CuNiCoS₄ (space group Imma) / DFT-r2SCAN / bulk modulus: 119 GPa
Zn₅Te₄Se (space group C2) / DFT-HSE06 / calculated lowest direct bandgap: 2.14 eV
Ca₂NiPd₂ (space group Immm) / DFT-r2SCAN / unscreened intraband plasma energy: 3.41 eV / minimum principal-axis bare plasma energy ħω_p,min: 2.85 eV / lowest-energy plasmon: 8.08 eV / quasi-static Q_LSPR (−ε_1/ε_2) at 633 nm: 0.26 / α_s (opaque sample): 45 % / luminous transmittance of a 10 nm thick film: 34 %
TlGdOSe (space group P4/nmm) / r2SCAN+rVV10 / magnetization M: 0.00 μB per atom
Ca₂PI (space group R3̄m) / r2SCAN+rVV10 / averaged Ca self-IFC: 76 N/m / averaged P self-IFC: 109 N/m / averaged I self-IFC: 39 N/m
TbNi₂Sb₂ (space group P4/nmm) / DFT-r2SCAN / Sb 5p orbital occupancy per atom: 3.6 / antimony 5p band centre (filled states only, Fermi level at zero): -4.17 eV
AgGa4S7 (space group Pmn21) / r2SCAN+rVV10 / main component V_zz of the EFG tensor at Ag: 15.5 ×10²¹ V/m² / EFG asymmetry parameter η at the Ag site: 0.30
KNaPdTe2 (space group Cmc21) / r2SCAN+rVV10 / conduction-band effective mass: 0.58 m_0
LaCo₄Ga₈ (space group I4/mmm) / r2SCAN+SOC / Co orbital moment for magnetization along the c axis: 0.061 μ_B / orbital moment μ_L of Co for spins parallel to the a axis: 0.068 μ_B
AuFeI₄ (space group I4̄) / DFT-PBEsol (remark: not the ground state) / average volume per atom: 35.7 Å3/atom
HgAtF (space group P1̄) / r2SCAN+rVV10 / main component V_zz of the EFG tensor at At: 133 ×10²¹ V/m² / EFG asymmetry parameter η at the At site: 0.72 / main component V_zz of the EFG tensor at F: -6.29 ×10²¹ V/m² / EFG asymmetry parameter η at the F site: 0.52
zinc tin diarsenide (space group P4̄m2) / r2SCAN+rVV10 / m_e* (DOS): 0.028 m_0 / effective density of states in the conduction band at 300 K: 1.2e+17 cm⁻³ / energy of the next conduction band above the lowest one: 1.23 eV / hole mass: 0.30 m_0 / hole DOS mass m_dh: 0.70 m_0 / effective density of states for holes at T = 300 K: 1.5e+19 cm⁻³ [experiment: ZnSnAs2 (I-42d): hole mass = 0.43 m_e (single crystal, 296 K, Seebeck and Hall data)]
Zr₃SiO₈ (space group I4̄2m), Al_Si / r2SCAN with HSE06 band edges / (+1/−1) thermodynamic transition level above the valence band edge: 0.81 eV / (+1/−1) thermodynamic transition level below the conduction band edge: 4.85 eV
MgPd6P (space group R-3) / DFT-r2SCAN / unscreened intraband plasma energy: 5.03 eV / minimum principal-axis bare plasma energy ħω_p,min: 4.92 eV / quasi-static Q_LSPR (−ε_1/ε_2) at 633 nm: 0.30 / α_s (opaque sample): 40 % / luminous transmittance of a 10 nm thick film: 32 % / spectral width of the hyperbolic regime: 0.00 eV
Ce3NiGe2 (space group Pnma) / DFT-r2SCAN / magnetization M: 0.66 μB per atom
AgHg2FeTe4 (space group I-42m) / r2SCAN+rVV10 / maximum on-site magnetic moment: 3.51 μ_B / saturation magnetization: 0.00 T / energy advantage of parallel spin alignment over the best alternative arrangement: -109.8 meV per magnetic atom